crystal & space group & system & theory & calculated band gap [eV] & lab value \\
\hline
V4W & I4/m, #87 & - & BEEF-vdW & 0.00 & - \\
Nb2Se3 & P2_1/m, #11 & applied [001]–[010] shear of +4.5% & HSE06 & 0.00 & unstrained Nb2Se3 (P21/m): band gap = 0 eV (a metal, no gap) \\